In the gas phase, dysprosium has an electron affinity of 0.015 eV as a free atom.

Iridium has an electron affinity of 1.56 eV.

Tables give the electron affinity of chromium as 0.68 eV.

In the gas phase, copper has an electron affinity of 1.24 eV as a free atom.